The ionization potential is 6.22 eV for yttrium (Y), 6.63 eV for zirconium (Zr), 6.76 eV for niobium (Nb) and 7.09 eV for molybdenum (Mo).